Calculated properties

lithium magnesium vanadium oxide (LiMgVO$_4$) (space group Cmcm, orthorhombic) by HSE06 => theoretical smallest direct gap 5.21 eV [observed: band gap 3.43 eV (powder, UV-Vis diffuse reflectance)]
BaGaBO4 (space group Pnma), on the lattice of PbGaBO4 by TASK => directionally averaged hole effective mass (harmonic mean) 2.338 mₑ
intermetallic ZrAg$_4$ (space group Pnma, orthorhombic) by r2SCAN => electric field gradient V$_{zz}$ at Zr 1.85 ×10²¹ V/m², quadrupole asymmetry parameter for zirconium 0.10, magnitude of the Zr quadrupole coupling constant 7.86 MHz, highest nuclear quadrupole resonance frequency of zirconium 2.35 MHz
film of LuPO$_4$ (110) on LaNbO$_4$ (010) by r2SCAN+rVV10 => interfacial work of separation 1.14 J/m2, minimum interfacial distance 2.14 angstrom, interfacial dipole shift 0.99 eV
Ca2Bi3 (space group Immm) by PBEsol => volume per atom 31.3 Å³/atom
AgV4S8 (space group F-43m) by r2SCAN => on-site magnetic moment m_Ag -0.09 μ_B, on-site magnetic moment m_V 1.35 μ_B
AlGa$_4$InP$_4$Sb$_2$ (space group P1, triclinic) by r2SCAN+SOC => heat of formation -0.39 eV per atom
intermetallic RhPt$_2$Pd$_8$(001) surface (space group C2/m, monoclinic), 5.9 Å film by HSE06 => N(E) within ~0.2 eV of E$_F$ 1.023 states/eV per atom
C$_{10}$H$_{18}$Br$_2$N$_4$S$_2$Sn (space group P-1, triclinic), -2.4% uniaxial strain along [010] by vdW-DF2 (remark: doubtful: the cells may differ in a second way, such as a distortion that only some of them made, so their differences needn't come from the stated change) => theoretical band-gap energy 3.37 eV
CaO$_8$TeV$_2$ (space group C2/m, monoclinic) by r2SCAN => average Bader volume per Ca atom 12.4 Å^3, average Bader volume per V atom 7.8 Å^3, average Bader volume per Te atom 13.4 Å^3, average Bader volume per O atom 16.9 Å^3
GeN$_2$Sr (space group I-42d, tetragonal) by r2SCAN => energy above the ground-state hull 23 meV atom⁻¹, atomisation energy per atom 4.52 eV per atom, D$_{calc}$ 5.45 g cm⁻³
BBiO$_4$Sr (space group C2/m, monoclinic) by r2SCAN => valence-band separation E$_{v1}$ − E$_{v2}$ 0.07 eV
strontium gallium silicide (Sr$_2$Ga$_3$Si$_4$) (space group C2/m, monoclinic) by r2SCAN => volume per atom 22.7 Å³/atom
CaNiO$_9$P$_2$Sn (space group Pnma, orthorhombic) by r2SCAN+U => elastic shear modulus 42.0 GPa, elastic modulus (E) 107 GPa, lateral contraction ratio ν 0.27, D$_{calc}$ 3.99 g cm⁻³, bulk modulus 63.4 GPa, universal anisotropy 1.6
intermetallic La$_4$Pd$_5$Au$_2$ (space group P2/m, monoclinic) by r2SCAN => Fermi-level DOS including spin-orbit effects 0.41 per eV per atom
niobium aluminum boride (Nb$_2$AlB$_6$) (space group P6/mmm, hexagonal) by r2SCAN => C$_{abs}$/V of a small sphere in water (400–700 nm) 13 μm²/μm³, C$_{abs}$/V of a small sphere in water (700–1350 nm) 5.3 μm²/μm³
F$_4$K$_2$O$_2$Pu (space group C2/m, monoclinic) by r2SCAN => theoretical smallest direct gap 1.70 eV, bandgap calculated with spin–orbit coupling (SOC) 1.57 eV
C13H7Cl2F4Hg2NO2 (space group P21) by r2SCAN+rVV10 => C 2p electron count per atom (filled states) 2.7, occupied C 2p band center relative to the valence band maximum -4.57 eV, O 2p electron count per atom (filled states) 4.4, occupied O 2p band center relative to the valence band maximum -3.33 eV, Cl 3p electron count per atom (filled states) 5.6, occupied Cl 3p band center relative to the valence band maximum -1.76 eV
MgP$_3$Rh$_6$Si (space group P-6m2, hexagonal) by r2SCAN => ħω_p (intraband, unscreened) 3.03 eV, solar energy absorption of an opaque layer 48 %, daylight transmission at 10 nm thickness 25 %, interband ε$_2$ averaged over 800–2500 nm 31
intermetallic AuSn (space group I4/mmm, tetragonal) by r2SCAN => R at λ = 450 nm 84 %, R at λ = 550 nm 81 %, R at λ = 633 nm 80 %, R at λ = 650 nm 81 %
tetragonal perovskite lead(II) titanate, Pb-site Bi (BiPb), in the growth that favours it most by r2SCAN with HSE06 band edges (remark: further charges may be stable) => E$_{form}$ (E$_F$ at midgap) -0.25 eV
ordered Rb$_{0.5}$K$_{0.5}$ZnP (space group P-3m1, trigonal) by r2SCAN+rVV10 shifted to the HSE06 gap => n$_∞$ 2.60, electronic dielectric constant 6.74, index of refraction at 589 nm 2.96, zero-frequency electronic birefringence Δn(0) 0.615, birefringence (λ = 589 nm) 0.925, E$_{onset}$ (direct absorption, α = 1/μm) 1.67 eV
GaHO$_5$S (space group C2/c, monoclinic) by r2SCAN => D$_{calc}$ 3.74 g cm⁻³
tantalum palladium selenide (Ta$_2$Pd$_3$Se$_8$) (space group Pbam, orthorhombic), Ta-site W (WTa) by HSE06 => (+1/0) donor level above the valence band 0.91 eV, (+1/0) donor level below the conduction band 0.33 eV
magnesium cobalt chromium sulfide (MgCoCrS$_4$) (space group Imma, orthorhombic) by r2SCAN => critical temperature for antiferromagnetic order 49 K, molecular-field ordering temperature 93 K, Θ$_{CW}$ 30 K, width of the magnon spectrum 33 meV, maximum magnon velocity v$_{max}$ 4.2 km/s, lowest spin-wave speed c$_{min}$ 1.9 km/s
LaPdSbO6 (space group P-31c), electrons by HSE06 + SOC => Seebeck coefficient α for a doping density of 1e+18/cm³ at 600 K -776 μV K⁻¹, Seebeck coefficient α for a doping density of 1e+19/cm³ at 600 K -578 μV K⁻¹, Seebeck coefficient α for a doping density of 1e+20/cm³ at 600 K -379 μV K⁻¹, Seebeck coefficient α for a doping density of 1e+21/cm³ at 600 K -180 μV K⁻¹
Cs2Ag (space group P-3m1), (01-13) surface by r2SCAN+rVV10 => γ$_{surf}$ 0.13 J/m2
InZnGa6 (space group P4/mmm) by PBEsol => minimum optical phonon frequency ω$_{min}$ at the Γ point (imaginary modes negative) -34.21 cm^-1
ordered InP$_{0.25}$As$_{0.75}$ (space group Pm, monoclinic) by r2SCAN+D3(BJ) => theoretical band-gap energy 0.32 eV
rocksalt ytterbium(III) phosphide by AM05 => bulk modulus K 73 GPa [observed: bulk modulus 104 GPa (295 K, synchrotron powder X-ray diffraction under pressure)]
In4SbTe3 (space group I4/mmm), 121Sb Mössbauer spectrum by r2SCAN+rVV10 => δ(Sb) relative to InSb -0.73 mm/s
dialuminum tritelluride (Al$_2$Te$_3$) (space group I4$_1$md, tetragonal) by LDA => minimum optical phonon frequency ω$_{min}$ at the Γ point (imaginary modes negative) 33.29 cm^-1